DFT results

Calculations on rock-salt magnesia with GW (G0W0 from PBE) yield a calculated direct band gap of 7.182 eV. In the lab, it shows a band gap of 7.8 eV. With r²SCAN, we obtain for SrCu₂O₃ in Cmmm, no. 65 a theoretical density of 5.51 g/cm3, an E_hull (compound itself excluded from the hull) of 0 meV per atom and a cohesive energy of 4.56 eV per atom. Calculations on Se₂S₁₀ in C2/m, no. 12 with r²SCAN+D4 yield a theoretical density of 2.43 g/cm3 and an E_hull (compound itself excluded from the hull) of 31 meV per atom. Calculations on Y₂Ni₂Ga in Immm, no. 71 with r²SCAN yield an elastic shear modulus of 37 GPa and a Young's modulus E of 99 GPa. Calculations on CuSeO₄·H₂O in P1̄, no. 2 with r²SCAN+rVV10 yield an elastic shear modulus of 24 GPa and a Young's modulus E of 62 GPa. With r²SCAN, we obtain for LiAlSBr₂ in P3m1, no. 156 a theoretical density of 3.01 g/cm3, an E_hull (compound itself excluded from the hull) of 110 meV per atom and a cohesive energy of 3.51 eV per atom. Calculations on TaNb₂N₃ in Pmn2₁, no. 31 with LDA yield a calculated bandgap energy of 0.00 eV. Calculations on lithium antimonate (LiSbO₃) in C2/m, no. 12 with r²SCAN yield a static dielectric constant κ of 8.0. Calculations on CsClF in I4/mmm, no. 139 with DD-r²SCANH with spin-orbit coupling yield a calculated bandgap energy of 6.95 eV. Calculations on HfNbC₂ in P4/mmm, no. 123 with GGA-PBEsol yield a direction-averaged resistivity scaling figure of merit (ρ0λ) of 9.988 10⁻¹⁶ Ω m², a (ρλ)_ab of 10.56 10⁻¹⁶ Ω m², a product of resistivity and electron mean free path along the c direction of 9.013 10⁻¹⁶ Ω m², a Poisson's ratio νH in the Hill approximation of 0.208, an isotropic aggregate VP of 7.264 km s⁻¹ and a transverse elastic wave velocity in the polycrystal of 4.410 km s⁻¹. With r²SCAN, of the electrons alone, at long wavelengths, we obtain for LiTl₂YF₆ in Fm3̄m, no. 225 a birefringence Δn of 0.000 and a refractive index of 1.750. With GGA-PBE, we obtain for La₄Mn₃I in Im3̄m, no. 229 a theoretical density of 6.41 g/cm3, a cohesive energy of 3.60 eV per atom and a total DOS at the Fermi energy of 1.61 per eV per atom. With LDA, we obtain for an ultrathin sheet of titanium(IV) sulfide (TiS₂) in P3̄m1, no. 164 (thickness 1 layer) a cleaving energy of 0.37 J/m2. Calculations on RbInGa₂ in Imm2, no. 44 with HSE yield a calculated bandgap energy of 0.51 eV. Calculations on orthorhombic germanium monosulfide with r²SCAN+rVV10 yield an E_f of -0.28 eV per atom. When GeS (Pnma) is measured, the formation enthalpy is -69 kJ/mol (orthorhombic). With GGA-PBE, we obtain for Mo₂NiAg in Pmm2, no. 25 a DOS within ~0.4 eV of EF of 0.836 states/eV per atom. Calculations on NaCuFe₂S₄ in Pmn2₁, no. 31 (element: Fe) with PBEsol+U+V yield an average linear-response Hubbard U of 5.91 eV, an average metal–ligand intersite Hubbard V from linear response of 0.68 eV and a d character of the VBM (PBEsol+U+V) of 47 %. Calculations on LiPt₂Zn in I4/mmm, no. 139 with r²SCAN yield a magnetization M of 0.00 Bohr magnetons per atom. Calculations on Ba₂Mn₃As₂Te₂ in P4̄m2, no. 115 with r²SCAN yield a theoretical density of 5.52 g/cm3 and a cohesive energy of 3.77 eV per atom. Calculations on TiSi in Fm-3m with PET-OMAD-S (machine-learned potential) yield an atomic volume of 15.9 Å³ per atom. Calculations on KCuTe in P4/nmm with PET-OMat-S (machine-learned potential) yield an E_f of -0.52 eV per atom. With HSE, we obtain for IrTeBr in P3m1 a calculated direct band gap of 2.26 eV. With PBEsol+DMFT at 600 K, paramagnetic, we obtain for sodium manganate(VI) (Na₂MnO₄) in Cmcm, no. 63 (double counting: following, kelvin: 600) an Eg (DMFT, paramagnetic) of 0.0 eV, a DMFT long-time local moment along one axis in the paramagnetic state, maximum over sites of 0.9 Bohr magnetons and a largest single-axis instantaneous local moment from dynamical mean-field theory of 1.91 Bohr magnetons. With perturbation theory for the dielectric response (r²SCAN), we obtain for CaY2Te4 in P2/m an electronic dielectric constant used for the polaron calculation of 7.28. With r²SCAN+rVV10, we obtain for Cs2GeSbAs in Ima2 a theoretical density of 4.46 g/cm3, an E_hull (compound itself excluded from the hull) of 31 meV per atom and a cohesive energy of 2.80 eV per atom. With HSE06 multiphonon and radiative capture coefficients in Shockley-Read-Hall statistics, we obtain for a layer of Ga₁₉In₁₇N₃₆ 6 nm thick containing calcium impurities a common logarithm of the Shockley–Read–Hall recombination lifetime of -6.00 s. Calculations on RbN₂ in I4/mmm, no. 139 with PBE+D3 yield a DOS within ~0.2 eV of EF of 0.740 states/eV per atom, an average vF of 3.014 10⁵ m/s, a C11 of 18.19 GPa, a C12 of 19.77 GPa, a C13 of 0.67 GPa and a C33 of 76.62 GPa. With r²SCAN+rVV10, we obtain for LuAl in Pnma, no. 62 a calculated bandgap energy of 0.00 eV. With r²SCAN, we obtain for SrGa₂Al₂ in I4/mmm, no. 139 an atomic volume of 20.9 Å³ per atom. With PBE+D3(BJ), we obtain for an ultrathin sheet of Mo₂S₃Se in Cm, no. 8 (thickness of 2 layers) a cleaving energy of 0.56 J/m2. With GGA-PBE, we obtain for CuAuSn in I4/mmm, no. 139 a DOS within ~0.2 eV of EF of 0.319 states/eV per atom. Calculations on Ti2CuGa in I4/mmm (on the lattice of Ti2CuAl) with GGA-PBEsol yield a direction-averaged resistivity scaling figure of merit (ρ0λ) of 6.742 10⁻¹⁶ Ω m², a (ρλ)_ab of 5.709 10⁻¹⁶ Ω m² and a product of resistivity and electron mean free path along the c direction of 10.56 10⁻¹⁶ Ω m².